DFT results

ordered GaP0.25As0.25Sb0.5 (Amm2), at 1 GPa by DFT (r2SCAN) -> volume 24.6 Å³/atom
GeAsTe3 (P21/m) by r2SCAN+rVV10 -> volume 28.6 Å³/atom
Al4CuTi (Amm2) by r2SCAN+rVV10 -> volume 14.7 Å³/atom
BiLaSrBaO6 (P222) by DFT (r2SCAN) -> volume 16.6 Å³/atom
NbBiBa2O6 (C2/m), +0.8% uniaxial strain along [001] by MACE-MPA-0+D3(BJ) (machine-learned potential) -> volume 16.2 Å³/atom
TaTe4 (tantalum tetratelluride) (P4/mcc) by r2SCAN+rVV10 -> volume 29.4 Å³/atom [lab value: TaTe4 (P4cc): volume 28.89 Å³/atom (diffraction)]
B2 TiRu (Pm-3m) by HSEsol -> volume 13.9 Å³/atom [lab value: volume 14.42 Å³/atom (diffraction)]
Pb4Cd2Se5Te (P-3m1), -0.75% biaxial strain in the (0001) plane by PET-MAD-S 1.6 (machine-learned potential) -> volume 28.0 Å³/atom
beta-chromium phosphate by r2SCAN+U -> volume 10.3 Å³/atom [lab value: CrPO4 (Imma): volume 11.74 Å³/atom (diffraction)]
PtCoW2 (I4/mmm) by DFT (r2SCAN) -> volume 14.3 Å³/atom
MoCu4Al3 (P4/mmm) by SevenNet-0 (machine-learned potential) -> volume 13.3 Å³/atom
chalcopyrite GaSb0.5As0.5 by r2SCAN+rVV10 -> volume 25.3 Å³/atom
ScAl3 (R-3m) by CHGNet 0.3.0 (machine-learned potential) -> volume 17.4 Å³/atom
SrHfO3 (strontium hafnate) (Cmcm) by DFT (r2SCAN) -> volume 13.7 Å³/atom
HgAgTlSe3 (Cm) by r2SCAN+rVV10 -> volume 28.8 Å³/atom
Li4LaBi2 (P42/mnm) by DFT (r2SCAN) -> volume 23.7 Å³/atom
ordered Zr1.75Ti0.25MoO12P2 (P1) by hybrid DFT (HSE06) -> volume 15.5 Å³/atom
Ni2Ag2In5Bi (P3m1), -3% biaxial strain in the (0001) plane by SevenNet-0 (machine-learned potential) -> volume 21.5 Å³/atom
SnPbZnMgTe4 (P2/m) by SevenNet-l3i5 (machine-learned potential) -> volume 29.8 Å³/atom
Pd3RhY2Ge4 (P-4m2) by DFT (r2SCAN) -> volume 18.0 Å³/atom
Ta4AlS8 (F-43m) by DFT (r2SCAN) -> volume 19.1 Å³/atom
kesterite Cu2ZnGeS4 (I-4) by DFT (r2SCAN) -> volume 18.5 Å³/atom
Sb2Se2Te (R3m), -3% uniaxial strain along [0001] by DFT (LDA) -> volume 27.1 Å³/atom [lab value: unstrained Sb2Se2Te (R3m): volume 28.79 Å³/atom (diffraction)]
PbIrZrLi (F-43m) by MS2 -> volume 17.2 Å³/atom
GaAl4PSb4 (R3m), +1% biaxial strain in the (0001) plane by MACE-MPA-0 (machine-learned potential) -> volume 28.2 Å³/atom
Au12Ag3Pt (P4/mmm) by DFT (r2SCAN) -> volume 17.3 Å³/atom
GaKSiS4 (I-4), I-4 order with 100% unlike pairs by hybrid DFT (HSE06) -> volume 25.2 Å³/atom
GaMg2AgTe4 (Pmn21) by DFT (r2SCAN) -> volume 32.3 Å³/atom
NiCaSi4O10 (P2) by r2SCAN+U -> volume 12.8 Å³/atom
FeV2B2 (Immm) by DFT (r2SCAN) -> volume 9.4 Å³/atom
LiSe2 (P21/c) by DFT-PBEsol -> volume 22.7 Å³/atom
CsK2Br3 (Immm), at 6 GPa by DFT (r2SCAN) -> volume 31.9 Å³/atom